Simulation summary

Formula & Space group & Method & Result & experiment \\
\hline
tetragonal AgFe2GaTe4 & No. 121 & HSE06 & calculated minimum direct band gap 2.07 eV & - \\
monoclinic Cs2Rb3AgCl6 & No. 12 & HSE06 & calculated minimum direct band gap 4.73 eV; calculated Eg^SOC 4.66 eV & - \\
monoclinic Tl2ThI4Br2 & No. 12 & HSE06 & calculated minimum direct band gap 3.80 eV; calculated Eg^SOC 3.20 eV; calculated direct band gap with SOC 3.35 eV & - \\
orthorhombic Cs2MgGe3Se8 & No. 19 & HSE06+D3 & calculated minimum direct band gap 2.44 eV & band gap 2.04 eV (orthorhombic) \\
monoclinic Ti2VCl6 & No. 12 & HSE06 & calculated minimum direct band gap 2.78 eV & - \\
triclinic C11H11Cl2N3O3 & No. 2 & HSE06 & calculated minimum direct band gap 3.70 eV; calculated Eg^SOC 3.51 eV & - \\
monoclinic TlCoCrF6 & No. 8 & HSE06 & calculated minimum direct band gap 3.85 eV; calculated Eg^SOC 3.82 eV & - \\
monoclinic C9H20Cl4N4O2Si & No. 4 & HSE06 & calculated minimum direct band gap 5.17 eV; calculated Eg^SOC 5.08 eV & - \\
trigonal CsRhPbH6 & No. 156 & HSE06 & calculated minimum direct band gap 3.03 eV; calculated Eg^SOC 2.67 eV; calculated direct band gap with SOC 2.93 eV & - \\
cubic Sr3Y2Ge3O12 & No. 230 & r2SCAN & calculated minimum direct band gap 3.89 eV & - \\
tetragonal CsV4Se8O24Cl & No. 79 & HSE06 & calculated minimum direct band gap 3.33 eV & - \\
Cd2OS & Cmc21 & r2SCAN & calculated minimum direct band gap 0.59 eV & - \\
coronene (C24H12) & - & r2SCAN+rVV10 & calculated minimum direct band gap 2.65 eV & C24H12 (P21/c): optical gap 2.8 eV (film, 100 nm, electron energy-loss spectroscopy) \\
monoclinic K2Ga2As2O & No. 12 & HSE06 & calculated minimum direct band gap 1.83 eV; calculated Eg^SOC 1.64 eV & - \\
triclinic C7H5NOS & No. 2 & HSE06 & calculated minimum direct band gap 3.66 eV; calculated Eg^SOC 3.66 eV & - \\
cubic K2B6H6 & No. 225 & HSE06 & calculated minimum direct band gap 6.02 eV; calculated Eg^SOC 6.02 eV & - \\